Simulation summary

CsLa3O5 (Pnma) / HSEsol / computed electronic band gap 5.00 eV
Ca2HgZnS4 (I-42m) / HSE06 / computed electronic band gap 2.55 eV
C3H14AgClN6OS3 (P-1) / HSE06 / computed electronic band gap 4.11 eV
L12 Pd3Sn (Pm-3m) / r2SCAN / computed electronic band gap 0.00 eV
Na2CeYO4 (P2/m) / HSE06 / computed electronic band gap 2.93 eV
K5AuO2Br2 (Pbam) / r2SCAN+rVV10 / computed electronic band gap 2.50 eV
CdSnAsP (I-42d), configurationally random alloy / HSE06 / computed electronic band gap 0.78 eV
CrP2 (chromium diphosphide) (P-6m2) / PBEsol+DMFT / computed electronic band gap 0.20 eV
RbKAu2SeS (Amm2), under biaxial strain of +1% in the (001) plane / TPSSh / computed electronic band gap 2.68 eV
Ag3Pd (Pm-3m) / PBEsol / computed electronic band gap 0.00 eV
Cr2Cu2As3O (P4/nmm) / HSE06 / computed electronic band gap 0.00 eV
Cs3AuPo (P6_3/m) / r2SCAN+rVV10 / computed electronic band gap 0.00 eV
BaSrAl4S4Se4 (C222) / HSE06 / computed electronic band gap 4.38 eV
In2SiSe (I-42d) / r2SCANh / computed electronic band gap 1.20 eV
Ta3SeI7 (P6_3mc) / HSE06+D3 / computed electronic band gap 1.23 eV
Ti2Mo3WC3 (P3m1) / HSE06 / computed electronic band gap 0.00 eV
Zr2N2Te (P6_3/mmc), +2% biaxial (0001) strain at constant perpendicular cell length / PBEsol / computed electronic band gap 0.00 eV
Bi8PtSi7O28 (P1) / HSE06 / computed electronic band gap 1.49 eV
Ba4GaO (Pmn2_1) / HSE06 / computed electronic band gap 0.00 eV
PtSeCl (P4_2/mmc) / r2SCAN / computed electronic band gap 0.00 eV
Na3Cr3SiS8 (R-3m) / HSE06 / computed electronic band gap 2.22 eV
AlGaTe2 (P4/nmm), under biaxial strain of -1.5% in the (001) plane / HSE06 / computed electronic band gap 0.00 eV
δ-AuSn, uniaxial strain ∥ [0001]: +1% / HSE06 / computed electronic band gap 0.00 eV [experiment: unstrained AuSn (B8_1, P63/mmc): band gap 0 eV (a metal, no gap)]
Pb6SiO8 (F-43m) / LDA / computed electronic band gap 2.20 eV
LaHgGa (P6_3/mmc) / r2SCAN+D3(BJ) / computed electronic band gap 0.00 eV
BaLuTe2Br (P4/mmm) / r2SCAN / computed electronic band gap 1.13 eV
MoTe3 (P21/c) / HSE06 / computed electronic band gap 0.48 eV
Sc4PdIn3, slab cut parallel to the (110) plane, about 9 Å thick, orientation given in the ordered crystal's axes, with thallium in place of the outermost indium / HSE06 / computed electronic band gap 0.00 eV
Tl2SrFeBr6 (P-1) / HSE06 / computed electronic band gap 3.77 eV
CaMgSi (calcium magnesium silicide) (Pnma) / r2SCAN0 / computed electronic band gap 1.00 eV [experiment: band gap 0.26 eV (photoemission)]
YAl3C3 (P6_3/mmc) / GW (G0W0@HSE06) / computed electronic band gap 0.91 eV
La8Au2Al (Imm2) / r2SCAN / computed electronic band gap 0.00 eV